* orthorhombic InYO3: HSE06 calculated energy band gap 4.28 eV; vs measured: InYO3 (P63cm): band gap 3.8 eV (powder, diffuse reflectance edge)
* a-Si40Ge21Te39: r2SCAN+rVV10 (remark: a learned potential made the glass; this method failed its lab check; its conductivities tend to be low) Allen–Feldman thermal conductivity κAF at 300 K 0.163 W/(m·K), coefficient of thermal diffusivity at 300 K 0.125 mm²/s
* Zr2Y2O7 (Fd-3m, no. 227), electrons in the conduction band: r2SCAN + spin-orbit coupling maximum power factor divided by relaxation time at 300 K 3.5 ×10¹⁰ W/(m K² s), maximum power factor divided by relaxation time at 600 K 9.0 ×10¹⁰ W/(m K² s), maximum power factor divided by relaxation time at 900 K 15 ×10¹⁰ W/(m K² s)
* Al3FeZr2 (R-3m, no. 166): PBEsol+DMFT highest long-lived on-site d-electron moment in the paramagnetic (PM) phase 1.123 μ_B, maximum equal-time d-shell moment 2.037 μ_B, quasiparticle mass enhancement 1/Z 1.545
* Pt2ThLu (Amm2, no. 38): r2SCAN Re εr at 633 nm wavelength -1.6, ε″(633 nm) 11
* α-V2O5, O_i: DD-RSH-CAM (remark: further charges may be stable) (-2/0) defect level above the top of the valence band 3.59 eV, (-2/0) defect level below the bottom of the conduction band 0.89 eV
* K2PbO3 (Cmc21), Bi substituting for Pb, 1 in 6: PBEsol substitution energy -0.10 eV
* Cu2Sr3Ba (C2/m, no. 12): r2SCAN+rVV10 elastic constant C46 -1.7 GPa
* film of Pm-3m HfIr3(110) on Fd-3m La2Zr2O7(110): r2SCAN+rVV10 (remark: this method failed a lab check: work of separation) work of separation 1.57 J m⁻²
* Pd6Ga2Al (P42/mnm): r2SCAN magnitude of CQ(Al) 3.97 MHz, maximum aluminum nuclear quadrupole resonance (NQR) frequency 1.19 MHz
* beta-BeO: r2SCAN clamped-ion permittivity ε∞ computed with the r2SCAN functional 2.88; vs measured: BeO (P63mc): electronic permittivity 2.95 (square of refractive index)
* M'-type TaYO4: Meep, on r2SCAN with the gap of HSE06 193 nm extinction ratio as a wire-grid polarizer 7.2 dB, transmission of the wire grid at 193 nm 37 %
* ScSb3S6 (P2_1/m, no. 11), hole transport: HSE06 + spin-orbit coupling maximum power factor divided by relaxation time at 300 K 5.4 ×10¹⁰ W/(m K² s), maximum power factor divided by relaxation time at 600 K 10 ×10¹⁰ W/(m K² s), maximum power factor divided by relaxation time at 900 K 13 ×10¹⁰ W/(m K² s)
* film of Fm-3m Co2FeGa(111) on P-3m1 HfS2(0001): r2SCAN+rVV10 (remark: this method failed a lab check: work of separation) work of separation 1.51 J m⁻²
* orthorhombic Bi2S3, Bi-site vanadium, direct coordinates 0.01 0.25 0.17, Wyckoff symbol 4c: HSE06 acceptor ionization energy (-1/0) 1.23 eV, (-1/0) defect level below the bottom of the conduction band 0.76 eV
* InTi3C2 MAX phase (0001): r2SCAN surface formation energy 1.82 J m⁻²
* BaGeTeO6 (P-31c, no. 163): r2SCAN one-dimensional rms displacement of Ba atoms at 298 K 0.092 Å, one-dimensional rms displacement of Ge atoms at 298 K 0.070 Å, one-dimensional rms displacement of Te atoms at 298 K 0.066 Å, one-dimensional rms displacement of O atoms at 298 K 0.088 Å
* SrCa2Ni (Cmcm): r2SCAN+rVV10 reflectance (λ = 450 nm) 60 %, reflectance (λ = 550 nm) 63 %, reflectance (λ = 633 nm) 64 %, reflectance (λ = 650 nm) 64 %
* SiGe (Ge fraction 0.5625)/Si0.4375Ge0.4375Sn0.125, (001) orientation, at the in-plane lattice constant of Ge: HSE06 + spin-orbit coupling conduction band step from the first layer to the second layer 0.180 eV, valence band step from the second layer to the first layer -0.110 eV, calculated bandgap of the first layer 0.699 eV, calculated bandgap of the second layer 0.770 eV
* GaIr5Hf2 (Pbam, no. 55): r2SCAN mean Bader charge on hafnium atoms 1.89 e, mean Bader charge on iridium atoms -0.86 e, mean Bader charge on gallium atoms 0.54 e
* SbTe (P-3m1, no. 164): r2SCAN+rVV10 atomic volume 32.4 Å3/atom
* Ga4Cu2Ca3 (C2/m, no. 12): r2SCAN electric field gradient Vzz at Cu 2.77 ×10²¹ V/m², Cu quadrupolar asymmetry parameter ηQ 0.57, magnitude of CQ(Cu) 14.7 MHz, maximum copper nuclear quadrupole resonance (NQR) frequency 7.77 MHz
* cubic perovskite SnCsI3: HSE06 calculated energy band gap 0.49 eV
* IrYSbO (P4/nmm, no. 129), 193Ir nuclear gamma resonance (NGR) spectrum: r2SCAN Ir Mössbauer shift δ (w.r.t. Ir metal) -0.97 mm/s
* NbTl2KS4 (Pmn2_1, no. 31): r2SCAN+rVV10 electric field gradient Vzz at Nb 5.69 ×10²¹ V/m², Nb quadrupolar asymmetry parameter ηQ 0.24, magnitude of CQ(Nb) 44.0 MHz, maximum niobium nuclear quadrupole resonance (NQR) frequency 7.30 MHz
* RhLiP4O12 (C2/c, no. 15): r2SCAN electron effective mass 1.20 m_e
* Cu2HgSiSe2S2 (Fmm2): r2SCAN shear modulus μ 27.0 GPa, Young's modulus 71.9 GPa, Poisson's ratio 0.33, density ρ 5.76 g/cm^3, inverse volume compressibility 71.1 GPa, universal elastic anisotropy (AU) 0.88
* MnK2Br2F2 (I4/mmm, no. 139): r2SCAN+U ab-plane effective electron mass 0.48 m_e, electron effective mass along the c axis 0.39 m_e
* C16H12K2O6 (P2_1/c, no. 14), Cl_O, Wyck. 4e, frac. coords [0.08, 0.66, 0.32]: r2SCAN+rVV10 with HSE06 band edges N_unpaired (q = +1) 0.00, N_unpaired (q = 0) 1
* Sr6CdZrB6O18 (R-3, no. 148), 300 K: r2SCAN median mean free path (MFP) of heat-conducting phonons 16 nm, median vg of heat-carrying phonons 2.8 km s⁻¹, median lifetime of heat-carrying phonons 3.9 ps
* Zn5PtCa6 (Cmmm, no. 65): r2SCAN unscreened Drude plasma frequency ħω_p 5.13 eV, smallest principal value of unscreened ħω_p 4.84 eV, energy of the lowest-lying plasmon 11.59 eV, Q_LSP (−ε′/ε″) at 633 nm 1.3, solar absorptance of an opaque sample 29 %, fraction of daylight transmitted by a 10-nm-thick film 53 %
* Sn2AuCu5 (Pmm2, no. 25): r2SCAN calculated energy band gap 0.00 eV